DFT results

At the r2SCAN level, hexagonal ZrIrSn (#190) shows a real part of the dielectric function at 633 nm of 16 and an absorptive part ε2 of the complex permittivity for 633 nm light of 25. According to r2SCAN+rVV10, the 189Os Mössbauer parameters of trigonal CsLiOsCl₆ (#149) has an isomer shift δ at the Os site referred to the iridium-189 source of 1.00 mm/s. In experiments on Li2B2S5 (Cmcm), the volume is 19.45 Å³/atom (diffraction). At the r2SCAN+rVV10 level, Li2B2S5 (Cmcm) shows an atomic volume of 19.2 A^3/atom. According to HSE06, a Gd-for-Mg substitution (Gd_Mg) in chalcopyrite MgSnP₂ (remark: further charges may be stable; 4f levels left out) has a (+/0) donor level above the valence band of 2.07 eV and a donor ionization energy (+/0) of 0.02 eV. According to r2SCAN+U, Sm2NiMnO6 (P21/c) has a principal component of the electric field gradient at the nickel site of -1.04 ×10²¹ V/m², an asymmetry parameter of the electric field gradient at Ni of 0.64, a size of the Ni NMR quadrupolar coupling CQ of 4.08 MHz, a highest Ni NQR frequency of 2.17 MHz, a principal component of the electric field gradient at the manganese site of 0.85 ×10²¹ V/m² and an asymmetry parameter of the electric field gradient at Mn of 0.56. According to rev-vdW-DF2, a neutral Pd vacancy defect (Vac_Pd) (next to 4 Nb and 8 Pd) in tetragonal NbPd₆Cu (#123) (32-atom cell, from the pure elements) (remark: doubtful: it includes the strain energy of another functional's geometry) has a defect formation energy of 1.71 eV. According to r2SCAN+rVV10 with HSE06 band edges, an interstitial H atom (Hᵢ) in tetragonal Zn₂TeSe (#115) (in the growth that favours it most) has a formation energy at the VBM for charge state +1 of 1.03 eV and a formation energy at the VBM for charge state -1 of 3.29 eV. According to EAM (force field), orthorhombic FeCoNi₃ (#63) has a lowest zone-centre optic mode frequency (negative when imaginary) of 127.3 cm-1. According to r2SCAN+rVV10, monoclinic Rb₃LaSc₂Te₆ (#12) has a hull distance of 18 meV atom⁻¹, an atomization energy per atom of 4.06 eV per atom, a crystal density of 4.82 g/cm^3 and a DFT+SOC formation energy of -1.540 eV per atom. At the HSE06 level, monoclinic Tl₂Ca(SeO₃)₂ (#12) shows a calculated band-gap energy of 3.31 eV. According to r2SCAN, monoclinic La₃Rh₄Ge₂ (#12) has a N(EF) of 0.48 per eV per atom. At the r2SCAN+rVV10 level, orthorhombic RuIBr₂ (#38) shows an avg. Bader vol. (Ru) of 14.6 Å^3, an avg. Bader vol. (I) of 37.5 Å^3 and an avg. Bader vol. (Br) of 32.2 Å^3. At the PET-MAD-S 1.6 (machine-learned potential) level, TiNb2Si2C5 (P3m1) (remark: without LO-TO splitting) shows a highest-frequency Γ mode without LO–TO splitting of 825 cm-1. At the r2SCAN level, tetragonal WNi₁₂Ge₃ (#123) shows a W 5d partial density of states at the Fermi level per eV per W atom of 1.74, a Ni 3d partial density of states at the Fermi level per eV per Ni atom of 0.51, a Ge 4s partial density of states at the Fermi level per eV per Ge atom of 0.010 and a Ge 4p partial density of states at the Fermi level per eV per Ge atom of 0.30. According to r2SCAN with HSE06 band edges, monoclinic Ga₃AlN₄ (#6) has a Fermi-level limit for hole doping measured upward from the top of the valence band of 0.29 eV and an n-type doping limit (E_CBM − EF) of -0.85 eV. At the r2SCAN level, triclinic Cu₄Si₂Te₃Se₃ (#1) shows an atomic volume of 23.3 A^3/atom. At the HSE06 level, trigonal Ca₂₄Co₅InO₃₆ (#147) (remark: the magnetic order is undecided) shows a net spin moment of 0.06 μB/atom. At the r2SCAN level, α-BaZn₂As₂ (#62) shows an elastic constant C11 of 87.5 GPa, an elastic constant C12 of 33.2 GPa, an elastic constant C13 of 40.4 GPa, an elastic constant C22 of 115 GPa, an elastic constant C23 of 35.9 GPa and an elastic constant C33 of 117 GPa. According to r2SCAN, hexagonal Ba₄Nb₂O₉ (#176) has a Pugh's ratio B/G of 2.43, a longitudinal elastic wave velocity (vl) of 4.78 km s⁻¹, a sound velocity vT (shear mode) of 2.47 km s⁻¹, an average sound velocity of 2.76 km s⁻¹, a Debye temperature θD of 316 K and a κph,min of 0.80 W/m-K. According to r2SCAN, CaAg4Zn2Al (R-3m) has a size of the Zn NMR quadrupolar coupling CQ of 9.46 MHz, a highest Zn NQR frequency of 2.84 MHz, a principal component of the electric field gradient at the aluminum site of 0.22 ×10²¹ V/m², an asymmetry parameter of the electric field gradient at Al of 0.00, a size of the Al NMR quadrupolar coupling CQ of 0.792 MHz and a highest Al NQR frequency of 0.238 MHz. When unstrained KZnF3 (Pm-3m) is measured, the refractive index is 1.53 (at 589 nm). At the G0W0+BSE level, perovskite potassium zinc trifluoride (+3% biaxial strain in the (001) plane, other dimensions held) shows a binding energy of the first direct exciton of 1.139 eV, an EX (lowest bright state) of 8.053 eV and an index of refraction n at a wavelength of 589 nm accounting for electron-hole attraction of 1.504. At the r2SCAN level, Mg4In2Ga5 (P2/m) shows a N(EF) of 0.36 per eV per atom. At the r2SCAN level, orthorhombic LaAuGe₃ (#63) shows a density of states at the Fermi level with spin-orbit coupling of 0.37 per eV per atom. At the r2SCAN+rVV10 level, rhombohedral Sr₂NiZn (#160) shows a formation energy of -0.13 eV per atom.